Simulation summary

Task: estimate the G0W0@r2SCAN result for ilmenite-type NiMnO3 (start: r²SCAN).
Answer: r2SCAN+G0W0 band gap 2.41 eV, smallest direct QP gap between same-spin bands from single-shot GW on r2SCAN 2.47 eV, CBM spin splitting (G0W0, r²SCAN starting point) 0.11 eV and VBM spin splitting from G0W0 with an r2SCAN starting point 0.29 eV
Experimentally, NiMnO3 (rhombohedral, R-3) has a band gap of 2.2 eV (nanostructure, UV-visible absorption).